formula; symmetry; system; functional; remark; enthalpy of formation [eV per atom]; measured
MgAu2F8; C2/m; -; r²SCAN+D3(BJ); -; -1.89; -
Ba2SiTe4; P21/m; -; r²SCAN+rVV10; -; -1.28; -
RbKMnO4; Pnma; -; r²SCAN+U; -; -1.69; -
AuGaGe; F-43m; -; DFT (r2SCAN); -; -0.02; -
Ti4TaCrC4; P3m1; -; hybrid DFT (HSE06); doubtful; -0.63; -
Pb3Zn2S3Te2; R3m; -; vdW-DF; doubtful: it includes the strain energy of another functional's geometry; -0.49; -
Ca2MgS3; Immm; -; DFT (LDA); doubtful: it includes the strain energy of another functional's geometry; -2.06; -
Ba3O2(O2); I4/mmm; -; DFT (r2SCAN); -; -2.44; -
Au2Pb; Fd-3m; -; DFT (r2SCAN); -; -0.06; formation enthalpy = -9.3 kJ/mol (298 K, drop solution calorimetry in liquid lead)
Rb4Br2IClF4; Amm2; -; DFT (r2SCAN); -; -2.01; -
CoAgPtNiAl4; Pmm2; m/n superlattice, m = 2, n = 2; hybrid DFT (HSE06); doubtful: it includes the strain energy of another functional's geometry; -0.56; -
Mn4Si2B; I4/mmm; -; DFT (r2SCAN); -; -0.13; -
Ca2AgGe; P4/mmm; -; DFT (r2SCAN); -; -0.49; -
SrMg2Cu2; C2/m; -; DFT (r2SCAN); -; -0.07; -
BaNi2Ga2; C2/m; -; optB86b-vdW; -; -0.38; -
AgTlSSe; I212121; -; r²SCAN+D3(BJ)-ATM+SOC; doubtful: it includes the strain energy of another functional's geometry; -0.24; -
antifluorite Na2Te; -; -; rVV10; -; -0.95; formation enthalpy = -84 kcal/mol, or -1.21 eV/atom (298 K)
ScPd4Ag3; I4/mmm; -; DFT (r2SCAN); -; -0.41; -
LaAg2Zn; Fm-3m; -; DFT (r2SCAN); -; -0.16; -
ScAgSb2; P4/nmm; -; DFT (r2SCAN); -; -0.50; -
CaNiGa2; Cmcm; -; SevenNet-0 (machine-learned potential); -; -0.52; -
K2Cu3Zn(PO4)3F; P21/m; -; r²SCAN+U; -; -2.10; -
Mg12Bi7Sb; R-3; -; DFT (r2SCAN); -; -0.31; -
Y3Ru2Ga4; C2/m; -; DFT (r2SCAN); -; -0.66; -
Zr2Rh2Au; P4/mbm; -; r²SCAN+SOC; -; -0.78; -
In4GaAs5; Imm2; -; DFT (r2SCAN); -; -0.40; -
Sr2Cu2TeSF2; P4mm; -; DFT (r2SCAN); -; -2.19; -
CaNdAlO4; I4mm; -; DFT (r2SCAN); -; -3.46; -
SrNi12B6; R-3m; -; DFT (r2SCAN); -; -0.35; -
HgCd4O5; C2/m; -; DFT (r2SCAN); -; -1.05; -
Ga4P3N; R3m; -; DFT (LDA); doubtful: it includes the strain energy of another functional's geometry; -0.35; -
Al4P2AsSb; R3m; -; r²SCAN+D4; -; -0.52; -